Computed values

DFT (r2SCAN) gives Rb3SrP2O8 (C2/m) an energy above the hull (EAH) of 44 meV atom⁻¹, an E_coh per atom of 4.91 eV/atom and a crystal density of 3.74 g cm⁻³.

r2SCAN+rVV10 predicts that BiFeYLa2 (P4/mmm) has an iron 3d occupation number per atom of 7.0, a DOS-weighted average of E − E_F over occupied Fe 3d states of -1.75 eV, a bismuth 6s occupation number per atom of 1.7, a DOS-weighted average of E − E_F over occupied Bi 6s states of -10.98 eV, a bismuth 6p occupation number per atom of 3.8 and a DOS-weighted average of E − E_F over occupied Bi 6p states of -2.61 eV.

r2SCAN+SOC gives NiCo2Cr (R-3m) a magnetic anisotropy constant K of 0.50 MJ/m³ and a magnetic anisotropy energy (MAE) of 0.046 meV per magnetic atom.

DFT (r2SCAN) gives CdGa2S4 (I-4) (on the lattice of CoGa2S4) a lowest ω_opt(Γ) (< 0 if imaginary) of 83.07 1/cm.

DFT (r2SCAN) gives GdSi (Pnma) a cell volume per atom of 22 Å³/atom. Measurements on it find a volume of 22.12 Å³/atom (diffraction).

r2SCAN+SOC predicts that pure-silica zeolite A (SiO2) has a hole-band spin splitting of 0.00 meV, a valence-band linear Rashba/Dresselhaus spin-splitting coefficient of 0.00 eV Å, a spin splitting of the conduction band of 0.00 meV and a conduction-band spin-splitting coefficient α of 0.00 eV Å.

r2SCAN+U predicts that MoTaCa2O6 (P2_1/m) has a ΔE_f of -3.1 eV/atom.

r2SCAN+rVV10 predicts that Tl2Hg3S4 (C2/c) has a unit-cell parameter a of 11.538 Å, a b of 6.734 Å, a unit cell dimension c of 12.999 Å and a unit cell parameter beta of 114.91 °.

r2SCAN+rVV10 gives ZrCu2Ba2Se5 (C2/m) an energy above the hull (EAH) of 0.0 meV atom⁻¹, an E_coh per atom of 4.75 eV/atom and a crystal density of 5.98 g cm⁻³.

r2SCAN+U predicts that V3Cr2Li5O10 (P-1) has a bulk modulus B_0 of 141 GPa.

DFT (r2SCAN) predicts that Ag3F8 (P2_1/c) has a largest local spin moment inside an integration sphere of 0.54 μB and a stabilization energy of the best altermagnetic state over the best competing magnetic state of -1.2 meV per magnetic atom.

DFT (r2SCAN) predicts that AlCd2NaO4 (I-42m) has a conduction-band effective mass parallel to the ab plane of 0.31 m0 and an effective electron mass in the c direction of 0.30 m0.

hybrid DFT (HSE06) predicts that AlCoO3 (Pna2_1) has a computed minimum direct energy gap of 3.94 eV.

DFT (r2SCAN) predicts that ordered MgHf0.5Zr0.5N2 (P2/m) has a directionally averaged hole effective mass (harmonic mean) of 0.482 m0.

r2SCAN+SOC predicts that PaBa2TlO6 (C2/m) has a hole-band spin splitting of 0.00 meV, a valence-band linear Rashba/Dresselhaus spin-splitting coefficient of 0.00 eV Å, a spin splitting of the conduction band of 0.00 meV and a conduction-band spin-splitting coefficient α of 0.00 eV Å.

DFT (r2SCAN) gives Ti4SiPN2 (P-6m2) a plasma energy of 3.90 eV, a √⟨v_F²⟩ of 4.62 ×10⁵ m/s, a ρλ of 15.6 ×10⁻¹⁶ Ω m², a lowest plasma frequency ω_p of 2.92 eV, a largest intraband plasma frequency of 4.30 eV and a best-axis ρλ of 13.1 ×10⁻¹⁶ Ω m².

DFT (LDA) gives an ordered BaS0.25Se0.75(11-20) slab (R-3m) (t_film = 6.9 Å) a surface ionization potential of 3.4 eV.

r2SCAN shifted to the HSE06 gap predicts that BaCeAs2O8 (P-3) has an ordinary index n_o at 589 nm (E ⊥ c) of 1.82 and a c-axis refractive index at 589 nm of 1.92.

DFT (r2SCAN) gives PtLa2Si (P2_1/m) an avg. Bader charge (La) of 1.44 e, an avg. Bader charge (Pt) of -1.73 e and an avg. Bader charge (Si) of -1.14 e.

DFT (r2SCAN) gives Hf2ON2 (Cc) a cell volume per atom of 13 Å³/atom.

optB88-vdW gives Cu2VS4 (P-42m) (+2.4% biaxial strain in the (001) plane) (remark: without LO-TO splitting) an ω_max(Γ) of 446 1/cm.

r2SCAN+rVV10 gives amorphous Ge–Te–S (40 at.% Ge, 27 at.% Te and 33 at.% S) (remark: a learned potential made the glass; its conductivities tend to be high) a Cahill-Pohl lower limit to the thermal conductivity at 300 K of 0.33 W/m-K, a high-temperature limit of the Cahill-Pohl minimum thermal conductivity of 0.34 W/m-K, a longitudinal speed of sound of 2.69 km s⁻¹ and a shear sound velocity of 1.52 km s⁻¹.

DFT (r2SCAN) predicts that the 119Sn Mössbauer spectrum of Ca2PtSn2 (C2/m) has a ⟨δ⟩ relative to CaSnO3 or SnO2 of 1.89 mm/s.

r2SCAN with HSE06 band edges gives antisite Ga on the Zn sublattice in Ga4ZnAs4S (R3m) (Δμ at the growth limit of lowest defect ΔH_f) (remark: further charges may be stable) a defect formation energy at the valence band maximum (q = +1) of -0.25 eV and a defect formation energy at the valence band maximum (q = -1) of 2.17 eV.

DFT-PBEsol predicts that CdRhIrTi (F-43m) (remark: without LO-TO splitting) has an ω_max(Γ) of 209 1/cm.

r2SCAN with HSE06 band edges gives Zn at the Cu position in cuprous oxide (Pn-3m) (remark: further charges may be stable) a zero-phonon line (ZPL) for hole capture at q = 0 of 1.29 eV, a lattice reorganization energy λ (h⁺ capture, initial q = 0) of 0.06 eV, an emission peak energy for radiative hole capture in charge state 0 of 1.23 eV and a 300 K emission peak width (FWHM) for capture of a VBM hole by the 0 charge state of 0.13 eV.

HSE06+D3 predicts that boron triiodide (P6_3/m) (pressure: 2 GPa) has a lowest ω_opt(Γ) (< 0 if imaginary) of 34.27 1/cm.

DFT (r2SCAN) predicts that VCuGe2 (P4/nmm) has a vanadium 3d occupation number per atom of 4.1, a DOS-weighted average of E − E_F over occupied V 3d states of -1.85 eV, a copper 3d occupation number per atom of 9.7, a DOS-weighted average of E − E_F over occupied Cu 3d states of -3.74 eV, a germanium 4s occupation number per atom of 1.4 and a DOS-weighted average of E − E_F over occupied Ge 4s states of -9.33 eV.

DFT (r2SCAN) gives CuNa3Cl4 (I-42m) a computed smallest direct gap of 2.274 eV.

r2SCAN+U shifted to the HSE06 gap predicts that AmCr2LaO6 (Pmc2_1) has a n (E ∥ a, λ = 589 nm) of 2.20, an index of refraction along b at a wavelength of 589 nm of 2.24 and a c-axis refractive index at 589 nm of 2.24.

r2SCAN with HSE06 band edges predicts that TiNi on SiGe(001) (remark: this method failed its lab check) has an electron injection barrier of 0.49 eV and a hole injection barrier of 0.55 eV.

DFT (r2SCAN) predicts that ZnPtNi2 (I4/mmm) has a ⟨V_Bader⟩(Ni) of 10.9 Å^3, a ⟨V_Bader⟩(Pt) of 17.6 Å^3 and a ⟨V_Bader⟩(Zn) of 10.3 Å^3.